| Element | Ionization energy (eV) |
|---|---|
| rhenium | 7.83 |
| osmium | 8.44 |